With a Pourbaix diagram (r²SCAN+U, with tabulated energies of ions and oxides), we obtain for ilmenite NiTiO₃ (R-3, No. 148) a max. dissolved or volatilized atom fraction (O and H not counted, pH 14, E = 0.6 to 1.5 V) of 50 %, a V(O-containing solid products)/V(parent) at maximum ΔG_pbx over 0.6 to 1.5 V, pH 14 of 1.2 and a largest thermodynamic driving force for aqueous decomposition at pH 14 over the 0.6 to 1.5 V potential window of 0.06 eV/atom.